DFT results

BaO6 in #15 by r²SCAN (remark: has imaginary modes) → most imaginary phonon frequency -19 cm-1
ZrTi2Pt3Si3 in P3m1, -2% biaxial strain in the (0001) plane by PBEsol → softest optical mode frequency at q = 0 (negative if unstable) 77.26 cm-1, mean high-frequency relative permittivity 17.57, directionally averaged long-wavelength refractive index 4.192
sodium hexachloroniobate(V) (NaNbCl6) in #14 by r2SCAN+rVV10 → B/G 1.94, longitudinal speed of sound 3.00 km/s, shear wave velocity 1.66 km/s, average elastic wave velocity v_m 1.85 km/s, Debye temperature T_D 188 K, minimum lattice thermal conductivity κ_min 0.41 W m⁻¹ K⁻¹
UPt3 in P63/mmc by r²SCAN → elastic constant C11 280 GPa, elastic constant C12 162 GPa, elastic constant C13 179 GPa, elastic constant C33 245 GPa, elastic constant C44 32.7 GPa; vs measured: C11 = 309.3 GPa (hexagonal, single crystal, 300 K, pulse echo), C12 = 142.1 GPa (hexagonal, single crystal, 300 K, pulse echo), C13 = 170 GPa (resonant ultrasound spectroscopy), C33 = 293 GPa (hexagonal, single crystal, 300 K, resonant ultrasound spectroscopy), C44 = 37.9 GPa (hexagonal, single crystal, 300 K, resonant ultrasound spectroscopy)
IrCuIn4 in I4/mcm by r²SCAN → reflection dip wavelength λ_dip 490 nm, R at the reflectance dip 45 %
ordered W0.5Mo0.5 in #129, (101)-oriented surface, terminated by 2 Mo over WMo and, on the other side, terminated by WMo over 2 W by r²SCAN → surface energy γ̄ (mean of top and bottom surfaces) 3.45 J/m^2, mean direction-averaged surface stress (tensile positive) 1.6 N/m
Sc4InBiO in P21/m by r²SCAN → lattice constant a 6.089 angstrom, b 6.093 angstrom, c 8.360 angstrom
CuCoMnTe3 in P21/m by r2SCAN+rVV10 → mean Cu Bader volume 14.0 Å3, mean Co Bader volume 12.6 Å3, mean Mn Bader volume 12.4 Å3, mean Te Bader volume 34.3 Å3
IrMg3Y4 in #123 by r²SCAN → real permittivity ε′ at 633 nm -2.7, Im(ε) at 633 nm 14
ordered Cs0.5K1.5Pb2O3 in #146 by evGW0@PBEsol → computed bandgap energy 2.74 eV
double perovskite WCaSr2O6 in #14, using the r²SCAN-relaxed structure by G₀W₀@r2SCAN → computed bandgap energy 5.32 eV; vs measured: optical gap = 3.6 eV (at room temperature, from the onset of optical absorption)
C11H10O3 in #4, fluorine atom occupying an oxygen lattice site, site at 0.13 0.5 0.02, multiplicity 2, Wyckoff letter a by r2SCAN+rVV10 with HSE06 band edges → 0–0 transition energy for electron capture starting from charge state +1 2.15 eV, relaxation energy for electron capture in charge state +1 0.32 eV, avg. phonon energy (e⁻ capture at q = +1) 96 meV, classical ΔE_b for nonradiative electron capture at charge +1 2.58 eV, luminescence band maximum for radiative capture of an electron by the defect with charge +1 1.83 eV, emission linewidth at 300 K for electron capture by the +1 charge state 0.42 eV